Simulation summary

Q: What does PBEsol+DMFT give for TlNiF3 (space group Pm-3m) (on the lattice of TlPdF3)?
A: The largest lasting magnetic moment of any d shell in the paramagnetic regime is 1.948 Bohr magnetons and the maximum equal-time d-shell moment is 1.961 Bohr magnetons.

Task: estimate the DFT (PBEsol) result for InScSe2 (space group #123).
Answer: Debye temperature ΘD from the average sound velocity 227.9 K

Q: What does r2SCAN+rVV10 give for CaMg5(CO3)(PO4)3(OH) (space group P-1)?
A: The valence-band separation Ev1 − Ev2 is 0.00 eV.

Task: estimate the r2SCAN meta-GGA result for MnAuSe4 (space group #10).
Answer: 44 component of the elastic stiffness tensor in Voigt notation 26.2 GPa, 55 component of the elastic stiffness tensor in Voigt notation 23.7 GPa, 66 component of the elastic stiffness tensor in Voigt notation 18.3 GPa, 15 component of the elastic stiffness tensor in Voigt notation 2.7 GPa, 25 component of the elastic stiffness tensor in Voigt notation -17.0 GPa and 35 component of the elastic stiffness tensor in Voigt notation -4.3 GPa

Task: estimate the r2SCAN meta-GGA result for TiTa (space group P21/m).
Answer: 44 component of the elastic stiffness tensor in Voigt notation 47.5 GPa, 55 component of the elastic stiffness tensor in Voigt notation 43.2 GPa, 66 component of the elastic stiffness tensor in Voigt notation 44.9 GPa and 25 component of the elastic stiffness tensor in Voigt notation -2.7 GPa

Q: What does r2SCAN meta-GGA give for Sr2ScPd3As4 (space group P-4m2)?
A: The Sr-4d N(EF) per eV per Sr atom is 0.16, the Sc-3d N(EF) per eV per Sc atom is 0.52, the Pd-4d N(EF) per eV per Pd atom is 0.38, the As-4s N(EF) per eV per As atom is 0.033 and the As-4p N(EF) per eV per As atom is 0.38.

Q: What does rVV10 give for a sheet of BaBi2O4 (space group C2/m) (1 layer)?
A: The cleavage energy Ecl is 0.45 J/m².

Q: What does r2SCAN meta-GGA give for Zr4AuGaN2 (space group #187)?
A: The spectral width of the hyperbolic regime is 0.00 eV and the mean interband ε″ (800–2500 nm) is 36.

Q: What does r2SCAN meta-GGA give for a (010)-oriented surface of NaBa2Ca2B3N6 (space group #12)?
A: The surface energy γ is 1.04 J/m².

Q: What does r2SCAN+rVV10 give for Ir2Te2BrCl (space group #25)?
A: The Vzz(Br) is -33.5 ×10²¹ V/m², the ηQ(Br) is 0.22, the magnitude of e²qQ/h at the Br site is 250 MHz, the highest nuclear quadrupole resonance frequency of bromine is 126 MHz, the Vzz(Cl) is -15.0 ×10²¹ V/m² and the ηQ(Cl) is 0.53.

Task: estimate the r2SCAN+rVV10 result for Ba4SbAsO (space group #107) (300 K).
Answer: 50% quantile of the κL-weighted phonon frequency distribution for a 100 nm grain size 48 cm-1 and 90% quantile of the κL-weighted phonon frequency distribution for a 100 nm grain size 297 cm-1

Task: estimate the r2SCAN meta-GGA result for HgZn2Te3 (space group #44) (temperature: 300).
Answer: largest principal value of the r2SCAN BTE lattice thermal conductivity tensor at 300 K 2.78 W m⁻¹ K⁻¹, average lattice thermal conductivity κL at 300 K without isotope scattering (Boltzmann transport equation, r2SCAN) 2.31 W m⁻¹ K⁻¹, τ_4ph⁻¹/τ_tot⁻¹ for heat-carrying modes (r2SCAN-BTE, T = 300 K) 24.9 %, phonon mean free path at which the normalized cumulative κL reaches 0.5 (BTE with r2SCAN, T = 300 K) 96.7 nm, r2SCAN-BTE κl ∥ a at 300 K 2.78 W m⁻¹ K⁻¹ and r2SCAN lattice thermal conductivity κL in the b direction at 300 K from the phonon Boltzmann equation 2.00 W m⁻¹ K⁻¹

Q: What does r2SCAN meta-GGA give for V2Fe3 (space group #139)?
A: The C_abs/V of a small sphere in water (400–700 nm) is 9.6 μm²/μm³ and the C_abs/V of a small sphere in water (700–1350 nm) is 5.1 μm²/μm³.

Q: What does r2SCAN+rVV10 give for Pb3Po2I2 (space group #12)?
A: The effective mass of holes in the b direction is 0.096 m_0, the hole eff. mass (11° from a) is 0.20 m_0 and the effective mass of holes at 11° to the ab-plane normal is 3.1 m_0.

Task: estimate the HSE06 hybrid DFT result for AlWO4 (space group Cmmm).
Answer: DOS within ~0.2 eV of EF 0.048 states/eV per atom

Task: estimate the r2SCAN meta-GGA result for La2IrPdSi4 (space group #38).
Answer: Fermi-level DOS including spin-orbit effects 0.43 per eV per atom

Task: estimate the r2SCAN+rVV10 result for the F-43m BeS (110)/Fd-3m ZnAl2S4 (110) interface.
Answer: work of separation 0.555 J/m², closest atomic contact across the interface 2.10 Å and interface dipole 0.165 eV

Task: estimate the r2SCAN+U result for BCAO (BaCo2(AsO4)2) (space group #148) (600 K).
Answer: 3rd-order/2nd-order force ratio in percent for thermal displacements with classical statistics 22, percent of heat-carrying phonon scattering due to four-phonon processes 19 and percentage contribution of tunneling to thermal conductivity 27

Q: What does r2SCAN meta-GGA give for Ca5Ag4Ga (space group #123)?
A: The ρλ product along the least favorable axis is 21.4 ×10⁻¹⁶ Ω m².

Q: What does r2SCAN meta-GGA give for Y8Pd24Al (space group #221)?
A: The Y-4d N(EF) per eV per Y atom is 0.26, the Pd-4d N(EF) per eV per Pd atom is 0.058 and the Al-3p N(EF) per eV per Al atom is 0.26.

Q: What does mBJ give for Cs2CdAsH (space group #11) (remark: doubtful)?
A: The directionally averaged hole effective mass (harmonic mean) is 0.543 m_0.

Task: estimate the HSE06 hybrid DFT result for Sc(SH)S (space group #36).
Answer: calculated VBM–CBM gap 2.28 eV

Q: What does r2SCAN+rVV10 give for Ba2GeSe4 (space group #40) (600 K)?
A: The median mean free path of heat carriers is 3.7 nm, the median vg of heat-carrying phonons is 1.4 km/s and the median phonon scattering time for heat-carrying modes is 2.2 ps.

Task: estimate the r2SCAN meta-GGA result for CoRu (space group Pmma).
Answer: density ρ 10.95 g cm⁻³, decomposition energy (negative if stable) 183 meV atom⁻¹, cohesive energy Ec 5.33 eV per atom and DOS at EF 0.98 per eV per atom

Task: estimate the r2SCAN meta-GGA result for La2CoRhN (space group #123).
Answer: mean Bader effective charge QB of La 1.48 e, mean Bader effective charge QB of Co 0.11 e, mean Bader effective charge QB of Rh -1.47 e and mean Bader effective charge QB of N -1.60 e

Q: What does r2SCAN+rVV10 give for the Pnma TiSi (001)/P4_2/m PdS (110) interface?
A: The closest atomic contact across the interface is 2.14 Å and the interface dipole is -1.84 eV.

Q: What does r2SCAN+rVV10 give for KAgCu2Cl4 (space group #23)?
A: The K 3p orbital occupancy per atom is 6.0, the K 3p-band center vs. VBM (occupied states) is -13.55 eV, the Ag 4d orbital occupancy per atom is 9.9, the Ag 4d-band center vs. VBM (occupied states) is -3.01 eV, the Cu 3d orbital occupancy per atom is 9.8 and the Cu 3d-band center vs. VBM (occupied states) is -1.43 eV.

Q: What does r2SCAN + SOC give for hole-type charge carriers in CsC2N5 (space group #15) (remark: The holes are so heavy that they may hop rather than move in bands, which the calculation assumes)?
A: The Seebeck coefficient at 300 K and a carrier concentration of 1e+18 cm⁻³ is 748 uV/K, the Seebeck coefficient at 300 K and a carrier concentration of 1e+19 cm⁻³ is 550 uV/K, the Seebeck coefficient at 300 K and a carrier concentration of 1e+20 cm⁻³ is 352 uV/K and the Seebeck coefficient at 300 K and a carrier concentration of 1e+21 cm⁻³ is 152 uV/K.

Q: What does r2SCAN meta-GGA give for V3GaN (space group Pm-3m)?
A: The Vzz(V) is -9.43 ×10²¹ V/m², the ηQ(V) is 0.03, the magnitude of e²qQ/h at the V site is 11.9 MHz, the highest nuclear quadrupole resonance frequency of vanadium is 2.54 MHz, the Vzz(Ga) is -1.69 ×10²¹ V/m² and the ηQ(Ga) is 0.00.

Q: What does r2SCAN meta-GGA give for Y2Rh2Cu15 (space group R-3m)?
A: The ε1 at 633 nm is -12 and the dielectric loss factor ε″ at 633 nm wavelength is 21.

Task: estimate the r2SCAN+U and HSE06 result for CaAgFeF6 (space group P42nm).
Answer: frequency of the strongest IR mode 433 cm-1, intensity of the strongest infrared line 718 km/mol, total infrared intensity 2693 km/mol and highest polar LO phonon frequency 559 cm-1

Q: What does r2SCAN meta-GGA give for zinc metavanadate (ZnV2O6) (space group #12)?
A: The B0 is 31 GPa.
Experimentally, ZnV2O6 (monoclinic ambient phase, C2/m) has a bulk modulus of 129 GPa (300 K, high-pressure synchrotron powder XRD).